TaVO5 (Pnma, Z = 4, diffraction) | measured | unit cell volume 453.2 Å³
CsBr (CsCl type, Pm-3m, Z = 1) | measured | unit cell volume 79.51 Å³
Cs2MoC2S5O4 (Pna21, 56 atoms per cell, diffraction) | measured | unit cell volume 1237 Å³
Mn (complex cubic, I-43m, 58 atoms per cell) | measured | unit cell volume 707.6 Å³
CdP2 (tetragonal, ZnP2 type, P41212, 24 atoms per cell) | measured | unit cell volume 552.4 Å³
SnMoO4 (P213, Z = 4, powder XRD) | measured | unit cell volume 383.1 Å³
Zr2Rh (I4/mcm, Z = 4) | measured | unit cell volume 236.5 Å³
PrPS4 (tetragonal, I41/acd, Z = 16, single crystal) | measured | unit cell volume 2306 Å³